Q: What unit cell volume has been measured for C6H7ClN (P-1, 30 atoms per cell, 173 K, diffraction)?
A: 308.7 Å³, or 10.29 Å³ per atom.

Task: give the experimental result for MgH8Cl2O12 (C2/m, 46 atoms per cell, 348 K, diffraction).
Answer: unit cell volume 504.5 Å³, or 10.97 Å³ per atom

Q: What unit cell volume has been measured for HoCuAs2 (P4/nmm, Z = 2, diffraction)?
A: 146.7 Å³, or 18.34 Å³ per atom.

Task: give the experimental result for HoTe2ClO5 (P-1, Z = 4, diffraction).
Answer: unit cell volume 593.1 Å³, or 16.47 Å³ per atom

Task: give the experimental result for RbVPO6 (Pbca, Z = 8, diffraction).
Answer: unit cell volume 1117 Å³, or 15.51 Å³ per atom

Task: give the experimental result for Li8Bi2PdO10 (C2/m, 42 atoms per cell, diffraction).
Answer: unit cell volume 435.6 Å³, or 10.37 Å³ per atom

Task: give the experimental result for ZnIn2Se4 (alloy, I-42m, 14 atoms per cell, X-ray diffraction).
Answer: unit cell volume 373.2 Å³, or 26.66 Å³ per atom

Q: What unit cell volume has been measured for AlBr3 (P21/c, 16 atoms per cell, 293 K, diffraction)?
A: 546.5 Å³, or 34.16 Å³ per atom.

Q: What unit cell volume has been measured for InP (zincblende, F-43m, 8 atoms per cell, table headed low temperature)?
A: 202.2 Å³, or 25.27 Å³ per atom.

Task: give the experimental result for IrCr3N (cubic antiperovskite, Pm-3m, Z = 1).
Answer: unit cell volume 56.76 Å³, or 11.35 Å³ per atom

Task: give the experimental result for CsLaNb2O7 (P4/mmm, 11 atoms per cell, 296 K, diffraction).
Answer: unit cell volume 170.4 Å³, or 15.49 Å³ per atom

Task: give the experimental result for NbCo2 (C15, Fd-3m, 24 atoms per cell).
Answer: unit cell volume 308.9 Å³, or 12.87 Å³ per atom

Task: give the experimental result for C6H5N6Cl (Pc, Z = 2, 293 K, diffraction).
Answer: unit cell volume 410.7 Å³, or 11.41 Å³ per atom

Q: What unit cell volume has been measured for Pd (fcc, Fm-3m, 4 atoms per cell, 298 K)?
A: 58.48 Å³, or 14.62 Å³ per atom.

Q: What unit cell volume has been measured for LaSb (rock salt, Fm-3m, 8 atoms per cell)?
A: 273.4 Å³, or 34.17 Å³ per atom.

Task: give the experimental result for RbCaH3 (cubic perovskite, Pm-3m, Z = 1, 298 K, XRD).
Answer: unit cell volume 94.01 Å³, or 18.80 Å³ per atom